First-principles data

palladium carbide Pd₃C₂ [P3̄1m]; r²SCAN (remark: the magnetic order is undecided); site magnetic moment (max.) 0.49 μ_B; volume magnetization μ0M 0.23 T; magnitude of the spin polarisation of the Fermi-level density of states 81 %; energy of the lowest non-ferromagnetic order relative to the ferromagnetic state 0.0 meV per magnetic atom
Fe₂PdAg intermetallic [P4/mmm]; r²SCAN (remark: the magnetic order is undecided); site magnetic moment (max.) 3.16 μ_B; volume magnetization μ0M 0.28 T; magnitude of the spin polarisation of the Fermi-level density of states 11 %; energy of the lowest non-ferromagnetic order relative to the ferromagnetic state -2 meV per magnetic atom
uranium rhenium oxide UReO₆ [P2₁/c]; r²SCAN+rVV10; site magnetic moment (max.) 0.72 μ_B; volume magnetization μ0M 0.00 T; energy of the lowest non-ferromagnetic order relative to the ferromagnetic state -3 meV per magnetic atom
rubidium copper cobalt oxide RbCuCoO₂ [P2₁]; r²SCAN+U; site magnetic moment (max.) 2.35 μ_B; volume magnetization μ0M 0.00 T; energy of the lowest non-ferromagnetic order relative to the ferromagnetic state -55 meV per magnetic atom
Sc2Co2Ru2SnSb [P4mm]; r²SCAN; site magnetic moment (max.) 1.15 μ_B; volume magnetization μ0M 0.00 T; magnitude of the spin polarisation of the Fermi-level density of states 0.00 %; energy of the lowest non-ferromagnetic order relative to the ferromagnetic state -12 meV per magnetic atom
Fe₁₂SiO(OH)₂₆ [Cm]; r²SCAN+U+rVV10; site magnetic moment (max.) 3.51 μ_B; volume magnetization μ0M 0.51 T
FePb₂ intermetallic [I4/mcm]; r²SCAN; site magnetic moment (max.) 3.04 μ_B; volume magnetization μ0M 0.48 T; magnitude of the spin polarisation of the Fermi-level density of states 31 %; energy of the lowest non-ferromagnetic order relative to the ferromagnetic state 65 meV per magnetic atom
sodium nickel oxide NaNiO₂ [C2/c]; r²SCAN+U; site magnetic moment (max.) 1.03 μ_B; volume magnetization μ0M 0.00 T; energy of the lowest non-ferromagnetic order relative to the ferromagnetic state -3.3 meV per magnetic atom; vs experiment: NaNiO2 (monoclinic Jahn-Teller distorted layered structure, C2/m): ordered moment 1 μB (powder, for Ni, neutron diffraction)
barium magnesium nickel fluoride Ba₈MgNi₇F₃₂ [P1]; r²SCAN+U (remark: the magnetic order is undecided); site magnetic moment (max.) 1.73 μ_B; volume magnetization μ0M 0.03 T; energy of the lowest non-ferromagnetic order relative to the ferromagnetic state -25 meV per magnetic atom
TaCu₂ intermetallic [P6₃/mmc]; r²SCAN; site magnetic moment (max.) 0.60 μ_B; volume magnetization μ0M 0.31 T; magnitude of the spin polarisation of the Fermi-level density of states 15 %; energy of the lowest non-ferromagnetic order relative to the ferromagnetic state 27 meV per magnetic atom
MnCoGe4 [I4/m]; r²SCAN; site magnetic moment (max.) 3.58 μ_B; volume magnetization μ0M 0.12 T; magnitude of the spin polarisation of the Fermi-level density of states 34 %; energy of the lowest non-ferromagnetic order relative to the ferromagnetic state -67 meV per magnetic atom
pyrochlore Yb₂Ti₂O₇; r²SCAN (remark: the magnetic order is undecided); site magnetic moment (max.) 0.90 μ_B; volume magnetization μ0M 0.19 T; energy of the lowest non-ferromagnetic order relative to the ferromagnetic state 1 meV per magnetic atom; vs experiment: ordered moment 0.87 μB (for Yb, neutron powder diffraction)